Calculated properties

NaAlI₄ (F222, no. 22); DFT (PBE); formation energy: -0.90 eV per atom
1T-SnSe₂; PBE+D3(BJ); volume: 25.5 Å³ per atom [lab value: volume 25.64 Å³/atom (diffraction)]
MgH2 (Pbcn); r2SCAN+rVV10; net magnetic moment: 0.00 μB per atom
LaAg2 (P6/mmm); r2SCAN meta-GGA; formation energy: -0.29 eV per atom
Cs3CuO3 (P63/m); r2SCAN meta-GGA; density: 4.59 g/cm³; energy above competing phases: 18 meV/atom; cohesive energy: 3.21 eV/atom
Ba₅IrGa₅ (P6̄m2, no. 187); r2SCAN meta-GGA; density: 6.40 g/cm³; cohesive energy: 3.23 eV/atom; states at Fermi level: 0.64 per eV per atom
HfNbN (P4/nmm, no. 129); DFT (PBE); volume: 14.2 Å³ per atom
CsAlTiO₄ (F4̄3m, no. 216); HSE06 hybrid DFT; net magnetic moment: 0.00 μB per atom